First-principles data

Within PET-OMat-S (machine-learned potential), Pb2ScNbO6 (P4/mmm) (remark: without LO-TO splitting) is found to have a top optical phonon of 715 cm-1. Fe8B3C (P422) was studied in r2SCAN (remark: doubtful; without LO-TO splitting), where its top optical phonon equals 579 cm-1. Within CHGNet 0.3.0 (machine-learned potential), CoNiCuSn2 (P3m1) (-2% equibiaxial strain in (11-20)) (remark: without LO-TO splitting) is found to have a top optical phonon of 241 cm-1. Within r2SCAN+rVV10, Ba10Bi4O3 (I4/mmm) (remark: without LO-TO splitting) is found to have a top optical phonon of 253 cm-1. Within r2SCAN, Ba2Lu2O5 (P4/mmm) (+3% biaxial strain parallel to (001), zero out-of-plane strain) (remark: without LO-TO splitting) is found to have a top optical phonon of 716 cm-1. ZnGa2O4 (Imma) was studied in r2SCAN (remark: without LO-TO splitting), where its top optical phonon equals 722 cm-1. Experimentally, ZnGa2O4 (Fd-3m) has a highest zone-centre phonon of 714 cm⁻¹ (Raman). Within PBEsol, TaNbAsN (Pc) (remark: without LO-TO splitting) is found to have a top optical phonon of 784 cm-1. Within HSE06, BeZn4Se4Te (Cm) (remark: without LO-TO splitting) is found to have a top optical phonon of 472 cm-1. Within PBEsol, Cs3LaSc2S6 (Cm) (remark: without LO-TO splitting) is found to have a top optical phonon of 285 cm-1. ordered Mg0.2Zn0.8O (I-4m2) was studied in PBEsol (remark: without LO-TO splitting), where its top optical phonon equals 602 cm-1. NaAgF2 (P2_1/m) (uniaxially strained by +1% along [100]) was studied in r2SCAN+D3(BJ) (remark: without LO-TO splitting), where its top optical phonon equals 319 cm-1. Within PBEsol, delafossite ScCuO2 (R-3m) (uniaxially strained by -0.8% along [1-100]) (remark: without LO-TO splitting) is found to have a top optical phonon of 694 cm-1. Sc2InYN4 (P2/m) was studied in LDA (remark: without LO-TO splitting), where its top optical phonon equals 628 cm-1. BiSCl (P2_1/m) was studied in MACE-MPA-0+D3(BJ) (machine-learned potential) (remark: without LO-TO splitting), where its top optical phonon equals 279 cm-1. half-Heusler NbRuSb (F-43m) was studied in PBEsol (remark: without LO-TO splitting), where its top optical phonon equals 233 cm-1. Cu3PSe4 (P-43m) (+0.5% equibiaxial strain in (001)) was studied in PBEsol (remark: without LO-TO splitting), where its top optical phonon equals 307 cm-1.